First-principles data

When tetragonal BaAg2GeS4 (I-42m) is calculated with an optimally tuned hybrid with spin-orbit coupling, the calculated energy band gap is 2.09 eV. Experiment gives it a band gap of 2.12 eV (tetragonal).
We ran PBE on L12 Pt3Pb (Pm-3m) and found that its mean atomic volume is 17.6 Å³/atom. Experimentally, it has a volume of 16.71 Å³/atom (diffraction).